Computed values

| crystal | space group | system | method | result | measured |
|---|---|---|---|---|---|
| GeSi2 | P-3m1 | - | DFT (PBEsol) | a-axis lattice constant 3.903 Å; lattice parameter c 9.553 Å | - |
| LaAuGe | P63mc | -0.8% uniaxial strain along [0001] | DFT (r2SCAN) | a-axis lattice constant 4.499 Å; lattice parameter c 8.149 Å; density 9.496 g/cm3; mean nearest-neighbour distance 2.804 Å; distance from germanium to the closest atom in its first coordination shell 2.614 Å; d_max from Ge to its first coordination shell 2.614 Å | unstrained LaAuGe (P63mc): a = 4.462, c = 8.161 Å (diffraction) |
| NbRuRhAl | P4mm | - | DFT (r2SCAN) | a-axis lattice constant 3.005 Å; lattice parameter c 6.443 Å; density 9.245 g/cm3; mean nearest-neighbour distance 2.615 Å | - |
| TiTaW2 | P4/mmm | - | DFT (PBEsol) | a-axis lattice constant 4.498 Å; lattice parameter c 3.175 Å; density 15.42 g/cm3; mean nearest-neighbour distance 2.753 Å | - |
| zinc-blende GaP | F-43m | - | DFT (PBEsol) | a-axis lattice constant 5.437 Å; density 4.160 g/cm3; mean nearest-neighbour distance 2.354 Å; average bond length from Ga to its 4 closest atoms 2.354 Å | a = 5.45 Å (zincblende, table headed low temperature), density = 4.138 g/cm³ (cubic, 300 K) |
| IrCo2Ga3 | P4/mmm | at 3 GPa | DFT (PBEsol) | a-axis lattice constant 2.911 Å; lattice parameter c 8.566 Å; density 11.88 g/cm3; mean nearest-neighbour distance 2.482 Å; distance from gallium to the closest atom in its first coordination shell 2.457 Å; d_max from Ga to its first coordination shell 3.146 Å | - |
| A7 antimony | - | -1% biaxial strain in the (0001) plane | DFT (PBEsol) | a-axis lattice constant 4.277 Å; lattice parameter c 11.19 Å; density 6.843 g/cm3; mean nearest-neighbour distance 2.916 Å; distance from antimony to the closest atom in its first coordination shell 2.916 Å; d_max from Sb to its first coordination shell 2.916 Å | unstrained Sb (A7, R-3m): a = 4.308 Å (298 K, hexagonal axes); unstrained Sb (metallic, hexagonal, R-3m): density = 6.684 g/cm³ |
| B2 ZrRu | Pm-3m | at 8 GPa | DFT (PBEsol) | a-axis lattice constant 3.192 Å; density 9.820 g/cm3; mean nearest-neighbour distance 2.764 Å; distance from zirconium to the closest atom in its first coordination shell 2.764 Å; d_max from Zr to its first coordination shell 2.764 Å; ΔV/V -3.665 % | ZrRu (CsCl type, Pm-3m) at ambient pressure: a = 3.25 Å |
| Ti5CN4 | R-3m | Zr substituting for Ti (site 1 of 3), 6.67% Zr | DFT (PBEsol) | a-axis lattice constant 3.007 Å; lattice parameter c 36.83 Å; mean dopant–neighbour distance over the 6 closest atoms 2.185 Å; relative variation of the volume per atom 1.967 % | - |
| ScInN2 | R3m | - | DFT (PBEsol) | a-axis lattice constant 3.483 Å; lattice parameter c 16.85 Å; density 5.286 g/cm3; mean nearest-neighbour distance 2.101 Å; distance from scandium to the closest atom in its first coordination shell 2.075 Å; d_max from Sc to its first coordination shell 2.102 Å | - |
| Cs2TeSe2 | Cmc21 | -0.8% uniaxial strain along [010] | DFT (PBE) | a-axis lattice constant 8.224 Å; length of lattice vector b 11.78 Å; lattice parameter c 8.476 Å; density 4.459 g/cm3; mean nearest-neighbour distance 3.029 Å; distance from cesium to the closest atom in its first coordination shell 3.667 Å | - |
| rock-salt strontium oxide | - | at 9 GPa | DFT (PBEsol) | a-axis lattice constant 4.999 Å; density 5.509 g/cm3; mean nearest-neighbour distance 2.500 Å; distance from oxygen to the closest atom in its first coordination shell 2.500 Å; d_max from O to its first coordination shell 2.500 Å; ΔV/V -7.682 % | SrO (Fm-3m) at ambient pressure: density = 5.02 g/cm³; SrO (rock salt, Fm-3m) at ambient pressure: a = 5.14 Å (298 K) |